Task: estimate the r²SCAN+U result for monoclinic V₃TiLi₃O₈ [C2/m, no. 12].
Answer: energy above the convex hull 37 meV per atom and density 3.98 g cm⁻³

Q: What does evGW0@r²SCAN give for wurtzite InAs [P63mc]?
A: The calculated direct band gap is 0.355 eV.
As measured, InAs (wurtzite, P63mc) has a band gap of 0.44 eV (nanostructure, 300 K, polarized photocurrent spectroscopy).

Q: What does r²SCAN with HSE06 band edges give for Fe replacing Ga (Fe_Ga) in tetragonal GaInN₂ [I4̄2d, no. 122]?
A: The zero-phonon line for electron capture in charge state +1 is 0.86 eV.

Q: What does r2SCAN meta-GGA give for trigonal GaAu₃Mg₂ [P3̄m1, no. 164]?
A: The unscreened intraband plasma energy is 6.92 eV, the minimum unscreened plasma energy over polarizations is 6.35 eV, the quasi-static Q_LSPR (−ε1/ε2) at 633 nm is 1.0, the solar absorptance of an opaque sample is 19 %, the fraction of daylight transmitted by a 10-nm-thick film is 17 % and the width of the hyperbolic region is 0.00 eV.

Q: What does r2SCAN meta-GGA give for BaIrAl2 [Cmcm]?
A: The shear modulus G is 33.8 GPa, the E-modulus is 86.4 GPa, the Poisson's ratio ν is 0.28, the density is 6.63 g cm⁻³, the bulk modulus is 61.7 GPa and the AU is 1.5.

Q: What does r²SCAN with HSE06's shift give for amorphous Zr36Hf33Ta31 oxide (remark: a learned potential made the glass)?
A: The calculated Tauc bandgap Eg is 4.895 eV and the refractive index at a wavelength of 633 nm is 2.135.

Q: What does r²SCAN+rVV10 give for monoclinic Ac₂SmK₃S₆ [C2/m, no. 12]?
A: The Vzz(Ac) is 13.7 ×10²¹ V/m² and the Ac-site field-gradient asymmetry parameter is 0.36.

Q: What does PET-OMat-S (machine-learned potential) give for monoclinic Sc₆GeTe₅ [C2/m, no. 12]?
A: The modulus of rigidity (Hill average) is 29.12 GPa, the Young's modulus E in the Hill approximation is 74.90 GPa, the maximum zone-centre phonon frequency ω_max of the modelled cell is 252.6 cm-1, the νH is 0.286, the polycrystalline longitudinal elastic wave velocity vl is 4.240 km/s and the vt (polycrystal) is 2.321 km/s.

Task: estimate the r2SCAN meta-GGA result for the Pd_Sr–Sr_Pd double antisite in hexagonal PdSrP [P6₃/mmc, no. 194] (charge: 0).
Answer: antisite pair formation energy (nearby sites) 4.44 eV

Task: estimate the HSE06 hybrid DFT result for Si replacing Al next to a native N interstitial (Si_Al–Nᵢ) in AlN (remark: the host may rearrange around Si_Al–N_i(-2); shallow levels aren't counted).
Answer: q_min (most negative stable charge) -2 e

Task: estimate the r2SCAN meta-GGA result for orthorhombic InPd₄Sb [Pnma, no. 62].
Answer: Pd–In nearest-neighbor distance 2.64 angstrom and Pd–Sb nearest-neighbor distance 2.64 angstrom

Task: estimate the r²SCAN+rVV10 result for monoclinic Bi₂AsS₂ [C2/m, no. 12] (temperature: 300 K).
Answer: phononic part of the thermal conductivity for heat flow along the crystallographic a axis 1.2 W m⁻¹ K⁻¹, lattice thermal conductivity along [010] 3.5 W m⁻¹ K⁻¹ and LTC along the c-axis 1.3 W m⁻¹ K⁻¹

Task: estimate the r²SCAN+rVV10 with HSE06 band edges result for a PbSe(100) [Fm3̄m]/PdS(001) [P4₂/m] junction.
Answer: hole barrier from PbSe into PdS 0.552 eV

Task: estimate the r2SCAN meta-GGA result for tetragonal Rh₄CoSc₅ [P4/mmm, no. 123].
Answer: largest spin magnetic moment in an atom-centered sphere 1.25 Bohr magnetons

Q: What does r2SCAN meta-GGA give for tetragonal InRuCo₂N [P4/mmm, no. 123]?
A: The avg. Bader charge (Co) is 0.38 e, the avg. Bader charge (Ru) is 0.01 e, the avg. Bader charge (In) is 0.52 e and the avg. Bader charge (N) is -1.29 e.

Q: What does HSE06 hybrid DFT give for monoclinic Bi₂Y₃Na₅O₁₀ [C2/m, no. 12]?
A: The calculated electronic band gap is 3.40 eV.

Q: What does PBE0 give for rhombohedral AsP₃ [R3, no. 146]?
A: The calculated electronic band gap is 2.45 eV.

Q: What does r2SCAN meta-GGA give for Li3NbO4 [Pmn21] (remark: signs depend on the cell's orientation)?
A: The linear EO (Pockels) coefficient r33 is 1.18 pm/V, the linear EO (Pockels) coefficient r13 is 0.65 pm/V, the linear EO (Pockels) coefficient r51 is 0.49 pm/V, the linear EO (Pockels) coefficient r42 is 0.41 pm/V and the linear EO (Pockels) coefficient r23 is 0.23 pm/V.

Q: What does r2SCAN meta-GGA give for tetragonal AgLa₄ [I4/mmm, no. 139]?
A: The shear modulus G is 20.2 GPa, the E-modulus is 50.5 GPa, the Poisson's ratio ν is 0.25, the density is 6.42 g cm⁻³, the bulk modulus is 33.3 GPa and the AU is 0.44.

Task: estimate the r²SCAN+rVV10 result for trigonal IrNaRbBr₆ [P312, no. 149].
Answer: energy above the convex hull 104 meV per atom, cohesive energy 2.99 eV per atom, density 4.19 g cm⁻³ and ΔHf (incl. SOC) -0.959 eV per atom

Task: estimate the r²SCAN+rVV10 result for hexagonal ScYH₂Br₄ [P6̄m2, no. 187].
Answer: in-plane (ab) hole effective mass 2.1 m₀ and m*h,∥c 2.6 m₀

Task: estimate the r²SCAN+rVV10 result for In2SnTe2 [C2/m].
Answer: In 5s contribution to N(EF) in states per eV per In atom 0.010, In 5p contribution to N(EF) in states per eV per In atom 0.013, Sn 5s contribution to N(EF) in states per eV per Sn atom 0.004, Sn 5p contribution to N(EF) in states per eV per Sn atom 0.014, Te 5s contribution to N(EF) in states per eV per Te atom 0.002 and Te 5p contribution to N(EF) in states per eV per Te atom 0.011

Q: What does r²SCAN+rVV10 give for tetragonal C₈H₂₄N₄P₄ [I4₁/a, no. 88]?
A: The average volume of carbon atoms by Bader partitioning is 12.5 Å³, the average volume of hydrogen atoms by Bader partitioning is 7.0 Å³, the average volume of phosphorus atoms by Bader partitioning is 4.4 Å³ and the average volume of nitrogen atoms by Bader partitioning is 19.6 Å³.

Q: What does r2SCAN meta-GGA give for tetragonal GaZn₂Pd₅Ca₂ [P4/mbm, no. 127]?
A: The Ga 4p orbital occupancy per atom is 2.5 and the mean energy of the filled gallium 4p states measured from the Fermi level is -2.70 eV.

Task: estimate the r2SCAN meta-GGA result for zircon-type VLuO₄ (uniaxial strain ε = -1% along [110]).
Answer: static dielectric constant ε0 11.6

Q: What does optB88-vdW give for tetragonal Mn₅VTa₄ [P4/mmm, no. 123] ((001) plane strained biaxially by +1%)?
A: The electronic density of states near the Fermi level (within about 0.2 eV) is 0.312 states/eV per atom.

Task: estimate the HSE06 hybrid DFT result for Nb replacing Al (Nb_Al) in a-Al₂SiO₅ (site-averaged) (remark: this method missed its lab check; a learned potential made the glass; HSE06 spreads holes too much in silica).
Answer: vertical charge transition level above the VBM, charge +2 to +1 3.78 eV, E_CBM − ε_vert(+2→+1) 1.95 eV, vertical charge transition level above the VBM, charge +1 to +2 0.73 eV, E_CBM − ε_vert(+1→+2) 5.01 eV, vertical charge transition level above the VBM, charge +1 to 0 5.07 eV and E_CBM − ε_vert(+1→0) 0.66 eV

Task: estimate the SevenNet-0 (machine-learned potential) result for rhombohedral SbGaF₆ [R3̄, no. 148].
Answer: formation energy -2.42 eV per atom

Task: estimate the r2SCAN meta-GGA result for tetragonal Be₂NpSi₂ [P4/nmm, no. 129].
Answer: magnetic moment on the neptunium atom 3.55 Bohr magnetons

Task: estimate the r2SCAN meta-GGA result for the rhombohedral FeCuLa₂O₆ (112̄0) surface [R3̄, no. 148].
Answer: specific surface energy 1.04 J/m^2

Q: What does RS-DDH give for trigonal TiMg₂O₄ [P3̄m1, no. 164] (applied [11̄00]–[0001] shear of +4.5%)?
A: The calculated direct band gap is 7.248 eV.

Q: What does r²SCAN+rVV10 give for triclinic C₁₆H₁₂CdN₁₀S₂ [P1̄, no. 2]?
A: The energy spacing of the two uppermost valence bands is 0.09 eV.